First-principles data

Within DFT-LDA, AlB2P2As (I-4m2) (+1.5% uniaxial strain along [001]) is found to have a total energy per atom referenced to zero strain of 2.279 meV atom⁻¹ and a uniaxial stress (tension positive) of 3.350 GPa.
Within DFT (r2SCAN), Al3Au3FeOs (P4mm) is found to have a V/N of 15 A^3/atom.
Within DFT (r2SCAN), LaNO2V (C2) is found to have a net spin moment of 0.0 μ_B/atom.
Within PBEsol, quasi-harmonic to first order, Li3DySb2 (P-3m1) is found to have an α_L (directional mean, 300 K, PBEsol) of 19.9 10⁻⁶/K, a thermodynamic Gruneisen parameter γ_th from PBEsol at T = 300 K of 1.51 and a PBEsol thermal pressure coefficient at 300 K of 2.73 MPa/K.
CN2Nb2Zr (P3m1) was studied in PET-OMat-S (machine-learned potential), where its C44 equals 173.0 GPa, its Poisson's ratio (Hill) equals 0.281, its longitudinal wave velocity of the polycrystalline aggregate equals 7.616 km s⁻¹, its transverse elastic wave velocity in the polycrystal equals 4.204 km s⁻¹ and its Debye temperature Θ_D from the average sound velocity equals 616.3 K.
Na3(BF4)F2 (P21/m) was studied in r2SCAN+rVV10, where its calculated density equals 2.72 g/cm³, its energy relative to competing phases equals 44 meV atom⁻¹ and its cohesive energy equals 4.57 eV/atom.
As measured, Ir3Pa (Pm-3m) has a volume of 16.57 Å³/atom (diffraction). Within DFT (r2SCAN), Cu3Au-type Ir3Pa is found to have a V/N of 17 A^3/atom.
Within DFT (PBE), AgAl3 (P4/mmm) (remark: doubtful) is found to have a mean magnitude of the group velocity on the Fermi surface of 9.141 10⁵ m/s.
TiAuIn (P-62m) was studied in DFT (r2SCAN) (remark: the magnetic order is undecided), where its net spin moment equals 0.4 μ_B/atom.
Within DFT (r2SCAN), InKTe (P63/mmc) is found to have a calculated density of 4.47 g/cm³, an energy relative to competing phases of 210 meV atom⁻¹ and a cohesive energy of 2.49 eV/atom.
BaSrF4 (P-6) was studied in DFT (r2SCAN), where its formation energy equals -4.2 eV/atom.
In2GaP2As (I-4m2) was studied in HSE06@PBE, where its calculated minimum direct band gap equals 1.131 eV.
In experiments on unstrained Mg2SiO4 (forsterite, Pnma), the thermal conductivity is 5.1 W/(m K) (average value), the thermal conductivity is 5.12 W/(m K) and the thermal conductivity is 3.3 W/(m K) (ceramic). Within DFT (PBEsol), magnesium orthosilicate (Fd-3m) (ε_biax = -1.6% in the (001) plane) is found to have a lowest zone-center optical phonon frequency (negative if imaginary) of 199.8 1/cm, an isotropic average of the lattice thermal conductivity tensor at 300 K of 36.99 W m-1 K-1, a 300 K lattice thermal conductivity (LTC) transverse to the c axis of 38.92 W m-1 K-1, a phonon thermal conductivity along the c-axis at 300 K of 33.14 W m-1 K-1 and a lattice thermal conductivity (κ_xx + κ_yy + κ_zz)/3 at 300 K with one isotope per element of 38.23 W m-1 K-1.
Mo3Ta (Cmmm) was studied in PET-OMAD-S (machine-learned potential), where its Hill shear modulus equals 82.20 GPa, its Young's modulus (Voigt–Reuss–Hill average) equals 221.3 GPa, its Poisson's ratio (Hill) equals 0.346, its longitudinal wave velocity of the polycrystalline aggregate equals 5.330 km s⁻¹, its transverse elastic wave velocity in the polycrystal equals 2.587 km s⁻¹ and its Debye temperature Θ_D from the average sound velocity equals 344.6 K.
ScCoAl (Cmcm) was studied in DFT (PBE), where its calculated density equals 4.71 g/cm³, its energy relative to competing phases equals 2 meV atom⁻¹, its cohesive energy equals 4.69 eV/atom and its N(E_F) equals 0.92 per eV per atom.
Within DFT (r2SCAN), B2Li4O9Si2 (P1) is found to have a calculated density of 2.73 g/cm³, an energy relative to competing phases of 53 meV atom⁻¹ and a cohesive energy of 5.81 eV/atom.